Calculated properties

Crystal, Symmetry, Case, Theory, Remark, Heat of formation [eV per atom], experiment
tetragonal La2Ni2Sn, P4/mbm, -, r2SCAN, -, -0.5, -
rhombohedral BaI6SrTl2, R3, -, LDA, -, -1.5, -
MgFeSn2O6, P1, -, r²SCAN+U, -, -2.1, -
monoclinic K2PbS3SeTh, Pm, -, SG4, doubtful: it includes the strain energy of another functional's geometry, -1.3, -
tetragonal AsCo2MgP, I4mm, -, r2SCAN, doubtful: it includes the strain energy of another functional's geometry, -0.4, -
tetragonal Ge2Ir2TaV, P-4m2, -, r2SCAN, -, -0.6, -
tetragonal MgP3Rh4Sr2, P-4m2, -, r2SCAN, -, -0.9, -
rhombohedral Al2C5Ti6, R-3m, -, r2SCAN, -, -0.8, -
tetragonal AuC2Cs, P4/mmm, -, PET-OMat-S (machine-learned potential), -, 0.1, -
orthorhombic Pb2S3Zn, Immm, -, r2SCAN, -, -0.6, -
β-Cu2V2O7, C2/c, -, r2SCAN, -, -1.9, -
orthorhombic Fe5Si, Cmmm, -, r2SCAN, -, -0.1, -
Ag8Ni, I4/mmm, -, PBEsol, -, 0.1, -
tetragonal AgIr3Ru2, P4/mmm, -, MACE-MPA-0 (machine-learned potential), -, 0.1, -
monoclinic gallium(II) telluride, -, -, r2SCAN, -, -0.4, "formation enthalpy -78.8 kJ/mol (298 K, calorimetry)"
tetragonal Al2PdRh, P4/mmm, -, r2SCAN, -, -1.0, -
orthorhombic AuRbSb, Imma, -, r²SCAN+rVV10, -, -0.4, -
tetragonal Cr4Mo5V, P4/mmm, -, r2SCAN, -, 0.1, -
Ta3NbC2, P3m1, -, r2SCAN, -, -0.7, -
hexagonal AsSc2Se, P63/mmc, -, r²SCAN+rVV10, -, -1.8, -
Sc5GaN6, Pmmm, -, SCAN, doubtful: it includes the strain energy of another functional's geometry, -1.9, -
monoclinic BiCs3Nd2Se6, C2/m, -, r²SCAN+rVV10, -, -1.7, -
trigonal InN2Y, P3m1, -, r2SCAN, -, -0.9, -
WSe2, P21/m, -, LDA, doubtful: it includes the strain energy of another functional's geometry, -0.4, WSe2 (P63/mmc): formation enthalpy -185.3 kJ/mol (298 K)
cubic NiSc, Pm-3m, -, r2SCAN, -, -0.5, formation enthalpy -89.3 kJ/mol (by direct synthesis calorimetry)
trigonal aluminum nitride, P3m1, spin-restricted, r2SCAN, -, -1.6, "AlN (wurtzite, P63mc): formation enthalpy -318.4 kJ/mol (300 K)"
tetragonal PdPt2Sb, P4/mmm, -, r2SCAN, -, -0.2, -
orthorhombic AuLaSi3Y, Fmmm, -, r2SCAN, -, -0.9, -
orthorhombic N2NbTa, Pmma, -, WC, doubtful: it includes the strain energy of another functional's geometry, -1.5, -
hexagonal Al5C3N, P63mc, -, r2SCAN, -, -0.5, -
rhombohedral Mn3Sb2V3, R32, -, r2SCAN, "doubtful: a missing or small moment may come from starting with too little spin, or none", 0.1, -
triclinic AuInTe2, P1, -, r²SCAN+D4, doubtful: it includes the strain energy of another functional's geometry, -0.3, -